Simulation summary

Formula; Space group; Case; Functional; Remark; Formation energy [eV per atom]; measured
Ge3 Si1 Sr4; Cm; -; BEEF-vdW; doubtful: it includes the strain energy of another functional's geometry; -0.57; -
Mn4 Ni1 Pd3; P4/mmm; -; MACE-MPA-0 (machine-learned potential); -; -0.19; -
Cu4AgAl5; P4/mmm; -; PET-OMat-S (machine-learned potential); -; -0.14; -
As1 Fr2 Rb1; P6_3/mmc; -; r²SCAN+rVV10; -; -0.40; -
Bi1 Br6 Cu1 K1; C2; -; r²SCAN+rVV10; -; -0.91; -
As1 Ge1 K1; P3m1; -; SCAN+rVV10; -; -0.37; -
CaAg2HfO4; P42/nnm; -; r2SCAN; -; -2.06; -
La6SiP2Te3; C2/m; -; r²SCAN+rVV10; -; -1.74; -
Sb1 V1 Zr1; I4/mmm; -; HSE06; -; -0.62; -
BeO; P42/mnm; no spin; r2SCAN; -; -2.96; BeO (P63mc): formation enthalpy -609.4 kJ/mol, or -3.158 eV/atom (298 K, Kubaschewski thermochemical tables)
wurtzite CuH; -; -; PBE+D3; -; 0.13; formation enthalpy 5.1 kcal/mol (298 K)
C4H7GaO8; Ibam; -; r²SCAN+rVV10; -; -1.05; -
titanite-type CaSi2O5; C2/c; -; HSEsol; -; -3.10; CaSi2O5 (P-1): formation enthalpy -2483 kJ/mol (by high-temperature oxide melt calorimetry)
Ti6Co5Cu; Immm; -; PBEsol; -; -0.35; -
B2 Mn4 Si1; C2/m; -; r2SCAN; -; -0.31; -
K3YF6; P21/c; -; PBEsol; -; -3.33; -
Mg1 Sb1; Pbca; -; r²SCAN+rVV10; -; -0.37; -
Li2SrCrO4; I-42m; -; RPA@r²SCAN; -; -2.42; -
Na2 Np1 Sr1 Te4; P2/m; -; r²SCAN+rVV10; -; -1.34; -
PtGaSi2; P-3m1; -; r2SCAN; -; -0.40; -
Au2 Ga1 S4 Tl1; I-4; -; HSE06+D3; -; -0.22; -
Ag1 Te2 Y1; P-42_1m; -; HSEsol; -; -1.12; -
LaSc0.5Pd0.5O3; Pnma; chemically disordered alloy; r2SCAN; -; -2.99; -
Br2 Cl1 I6 Sc3; Cm; -; r²SCAN+D3(BJ); -; -1.67; -
Mn1 Ti2 Zr1; Immm; -; r2SCAN; -; -0.01; -
Mg1 Nb2 O4; Pbcn; -; r2SCAN; -; -2.75; -
Co3 Cs2 K1 Se6; C2/m; -; PET-OMat-S (machine-learned potential); -; -0.51; -
S4 Sn1 Te1; P2/m; -; rev-vdW-DF2; -; -0.27; -
As2 Pt1 Sr4; I-42d; -; r2SCAN; -; -1.20; -
fluorite-type CoSi2; Fm-3m; -; PET-OMat (a learned potential that was trained on PBE), at its own relaxed structure and not DFT's; -; -0.44; formation enthalpy -102.9 kJ/mol, or -0.3555 eV/atom
MnFe3In4O12; Pmma; -; r²SCAN+U+rVV10; -; -1.86; -
As2 Ba1 Hg1 Sr1; Cmc2_1; -; r²SCAN+D3(BJ); doubtful: it includes the strain energy of another functional's geometry; -1.11; -